Within DFT-r2SCAN, HfTl2Si2O7 (P21/m, monoclinic) is found to have a number of electrons in occupied 6s states per Tl atom of 1.8, a mean energy of the filled thallium 6s states measured from the valence band edge of -2.65 eV, a number of electrons in occupied 6p states per Tl atom of 0.5, a mean energy of the filled thallium 6p states measured from the valence band edge of -2.79 eV, a number of electrons in occupied 5d states per Hf atom of 1.7 and a mean energy of the filled hafnium 5d states measured from the valence band edge of -3.63 eV.
ZnRu3Zr4 (Pmmm, orthorhombic) was studied in DFT-r2SCAN, where its plasma frequency ωp equals 3.90 eV, its root-mean-square Fermi velocity equals 5.99 ×10⁵ m/s, its product of resistivity and mean free path equals 19.6 ×10⁻¹⁶ Ω m², its minimum unscreened plasma frequency equals 3.17 eV, its maximum plasma energy ħω_p equals 4.42 eV and its ρλ along the most favorable axis equals 15.8 ×10⁻¹⁶ Ω m².
ZnAg2GeSe2Te2 (C2, monoclinic) was studied in SevenNet-0 (machine-learned potential), where its E_form equals -0.27 eV atom⁻¹.
Within DFT-r2SCAN, D019 MoRh3 (P63/mmc) is found to have an unscreened intraband plasma energy of 4.90 eV, a position of the lowest plasmon resonance of 10.01 eV, an opaque-surface solar absorptance α_sol of 32 %, a visible light transmittance of a 10 nm film of 6 %, a hyperbolic spectral bandwidth Δ(ħω) of 0.00 eV and an average imaginary part of the interband relative permittivity (800–2500 nm) of 53.
MnRbSe2 (I-4m2, tetragonal) was studied in r2SCAN+rVV10, where its plasma frequency ωp equals 2.32 eV, its root-mean-square Fermi velocity equals 3.71 ×10⁵ m/s, its product of resistivity and mean free path equals 35.0 ×10⁻¹⁶ Ω m², its minimum unscreened plasma frequency equals 1.31 eV, its maximum plasma energy ħω_p equals 2.68 eV and its ρλ along the most favorable axis equals 26.1 ×10⁻¹⁶ Ω m².
BaAu6Al4 (P1) was studied in DFT-r2SCAN, where its E_form equals -0.51 eV atom⁻¹.
Within DFT-HSE06, BaInAu2Zn (I-4m2) is found to have a cell volume per atom of 25.1 Å^3/atom.
Ru2La (P63/mmc, hexagonal) was studied in DFT-r2SCAN, where its 11 component of the elastic stiffness tensor in Voigt notation equals 188 GPa, its 12 component of the elastic stiffness tensor in Voigt notation equals 166 GPa, its 13 component of the elastic stiffness tensor in Voigt notation equals 118 GPa, its 33 component of the elastic stiffness tensor in Voigt notation equals 178 GPa and its 44 component of the elastic stiffness tensor in Voigt notation equals 13.8 GPa.
ZrK2GeS5 (Cmc21, orthorhombic) was studied in DFT-HSE06, where its theoretical electronic band gap equals 1.78 eV.
CuAlS2O8 (C2/m, monoclinic) was studied in DFT-r2SCAN, where its mean atoms-in-molecules (AIM) charge on Cu equals 0.79 e, its mean atoms-in-molecules (AIM) charge on Al equals 2.64 e, its mean atoms-in-molecules (AIM) charge on S equals 4.16 e and its mean atoms-in-molecules (AIM) charge on O equals -1.47 e.
Sn5PoTe4 (I4/m, tetragonal) (carriers: electrons) was studied in HSE06 with spin-orbit coupling where it matters, at 300 K, where its density of states effective mass for electrons mde with the HSE06 hybrid functional equals 1.08 m_0.
Within DFT-r2SCAN, AgCaAs (P-62m, hexagonal) is found to have a volumetric mass density of 5.756 g/cm3, a mean nearest-neighbour distance of 2.833 Å, a cell parameter a of 7.208 Å, a unit-cell parameter c of 4.286 Å and a smallest separation between any silver atom and another atom of 2.753 Å. Measurements on it find a = 7.204, c = 4.27 Å (hexagonal P-62m, powder XRD).
Within mBEEF, an Au(Mo) center in A15 Mo3Ge (1 in 24) (remark: doubtful: it includes the strain energy of another functional's geometry) is found to have an energy of substitution of 2.51 eV.
Al6Cu3Ni (P3m1, trigonal) was studied in DFT-r2SCAN, where its average atomic basin volume of nickel from Bader analysis equals 24.4 Å^3, its average atomic basin volume of copper from Bader analysis equals 22.0 Å^3 and its average atomic basin volume of aluminum from Bader analysis equals 8.7 Å^3.
Zn3ZrY (Cmcm, orthorhombic) was studied in DFT-r2SCAN, where its mean atoms-in-molecules (AIM) charge on Y equals 1.62 e, its mean atoms-in-molecules (AIM) charge on Zr equals 1.15 e and its mean atoms-in-molecules (AIM) charge on Zn equals -0.92 e.
Within r2SCAN with HSE06 band edges, a Ta(La) center in monoclinic TaLaO4 (P21/c, monoclinic) (remark: further charges may be stable) is found to have a 0–0 transition energy for hole capture starting from charge state +1 of 4.29 eV, a lattice relaxation energy for hole capture by the +1 charge state of 0.88 eV, a mean energy of the phonons coupled to hole capture by a centre of charge +1 of 72 meV, a lower bound on the Huang–Rhys factor S for hole capture in charge state +1 of 12.2, a classical nonradiative hole-trapping barrier (defect charge +1 before capture) of 3.30 eV and an Eem (radiative h⁺ capture, initial charge +1) of 3.41 eV.